First-principles data

With DFT-HSE06, we obtain for Au2LaO16S4 (space group C2/m) a clamped-ion dielectric permittivity ε(∞) of 2.97, a refractive index n of 1.72, a birefringence of 0.303, an optical reflectivity at photon energies below Eg of 0.070 and an electronic polarizability αe of 32.3 Å³ per formula unit.
With DFT-HSE06, we obtain for Pb2NiWO6 (lead nickel tungstate) (space group Fm-3m) a clamped-ion dielectric permittivity ε(∞) of 6.00, a refractive index n of 2.45, a birefringence of 0.000, an optical reflectivity at photon energies below Eg of 0.177 and an electronic polarizability αe of 18.8 Å³ per formula unit.
Calculations on fluorite-type barium difluoride (on the r2SCAN structure) with r2SCAN with independent particles and r2SCAN's gap yield a clamped-ion dielectric permittivity ε(∞) of 2.38. Measurements on it find an electronic permittivity of 2.12 (295 K, infrared reflectivity).
With r2SCAN and r2SCAN+rVV10, we obtain for BiSe2 (bismuth diselenide) (space group C2/m) a clamped-ion dielectric permittivity ε(∞) of 15.0, an ionic part of the relative permittivity of 37.1, a refractive index n of 3.87, a birefringence of 0.895, an optical reflectivity at photon energies below Eg of 0.347 and an electronic polarizability αe of 16.4 Å³ per formula unit.